Computed values

Crystal  Space group  System  Functional  Remark  Result  lab value
AlI3  Imm2  -  r2SCAN+rVV10  -  density 4.23 g/cm³; cohesive energy 2.74 eV/atom  AlI3 (P21/c): density = 3.98 g/cm³ (288 to 298 K), cohesive energy = 2.46 eV per atom (heats of formation)
YScAl2N4  R-3m  -  DFT-PBEsol  -  lowest optical phonon at the zone centre (negative if imaginary) 110.1 cm⁻¹; mean electronic relative permittivity 8.315; long-wavelength refractive index (mean over directions) 2.884  -
PSiTc  Cmc2_1  -  DFT-r2SCAN  -  volume 14.3 Å³/atom  -
Ga2Ge2MgO8  P-1  -  DFT-r2SCAN  -  density 4.75 g/cm³; cohesive energy 4.97 eV/atom  -
CuS2Sc  P3m1  +1.6% [0001] uniaxial strain, lateral dimensions fixed  DFT-PBEsol  -  mean distance to the nearest neighbour 2.339 Å; shortest distance from S to its first shell of neighbours 2.265 Å; longest distance from S to its first shell of neighbours 2.536 Å  -
MoSSe  Cm  2D slab, 1 ML  PBE+D3(BJ)  -  cleavage energy 0.55 J/m2  -
CsMoNbO6  P4_1  -  DFT-r2SCAN  -  electronic permittivity 4.63; lowest optical vibration at Γ 32 cm⁻¹; highest vibration at Γ, with the longitudinal shift 929 cm⁻¹; mean frequency of the polar vibrations 50 cm⁻¹  -
BrPZn2  P3m1  2D slab, 2-layer slab  PBEsol+D3(BJ)  -  cleavage energy 0.52 J/m2  -
Co3NiSi8  Pm-3m  -  LAK  doubtful  density of states within about 0.4 eV of the Fermi level 0.279 states/eV per atom  -
Al4AsP3  P-4m2  -  PET-MAD-S 1.6 (machine-learned potential)  -  lowest optical phonon at the zone centre (negative if imaginary) 100.8 cm⁻¹; mean lattice thermal conductivity at 300 K 58.31 W/(m K); lattice thermal conductivity across the c axis at 300 K 66.91 W/(m K); lattice thermal conductivity along the c axis at 300 K 41.10 W/(m K); mean lattice thermal conductivity at 300 K with a single isotope of each element 58.31 W/(m K)  -
Fe2PCl  -  sheet, on the lattice of Fe2AsCl  DFT-PBEsol  -  density of states within about 0.2 eV of the Fermi level 0.748 states/eV per atom; spin polarisation near the Fermi level -10.11 %; largest spin moment on one atom 2.047 μB  -
Fe3O6Sc  Pna2_1  -  DFT-r2SCAN  -  magnetic moment 0.00 μB/atom  -
CdLi2Mg  Fm-3m  -  DFT-PBEsol  -  resistivity at 300 K 8.2 μΩ cm  -
NaCuHfSe3  Cmcm  -  r2SCAN+rVV10  -  volume 21.3 Å³/atom  NaCuHfSe3 (Pnma): volume = 22.00 Å³/atom (diffraction)
CsAs3F10  Pm  -  DFT-r2SCAN  -  density 3.31 g/cm³; energy above competing phases 30 meV/atom; cohesive energy 3.68 eV/atom  -
GaHfNi2  Fm-3m  -  DFT-r2SCAN  -  calculated band gap 0.00 eV  -
inverse spinel magnesium gallate  Imma  -  DFT-r2SCAN  -  electronic permittivity by r2SCAN 3.58  -
BCCa2F3  P4/mbm  -  DFT-HSE06  -  calculated least direct gap 0.79 eV  -
AsBa2S6Ta  R-3  -  PET-OMat-S (machine-learned potential)  -  elastic constant C11 53.12 GPa; elastic constant C12 101.1 GPa; elastic constant C13 45.25 GPa; elastic constant C33 94.85 GPa; elastic constant C44 -26.60 GPa  -
ThMnAsN  P4/nmm  -  DFT-r2SCAN  -  density 8.20 g/cm³; energy above competing phases -168 meV/atom; cohesive energy 5.64 eV/atom  -
K4PdSe4  Ama2  -  r2SCAN+rVV10  -  magnetic moment 0.00 μB/atom  -
C4Si3Sn  P3m1  biaxial ε_∥ = -3%, (0001) plane  DFT-PBEsol  -  calculated smallest direct gap 2.071 eV  -
PdAuGaSb  P3m1  -  PET-OMAD-S (machine-learned potential)  -  formation energy -0.29 eV/atom  -
B2 CuPd  -  biaxial ε_∥ = -2.4%, (001) plane  SevenNet-0 (machine-learned potential)  -  volume 13.8 Å³/atom  unstrained CuPd (Pm-3m): volume = 13.34 Å³/atom (diffraction)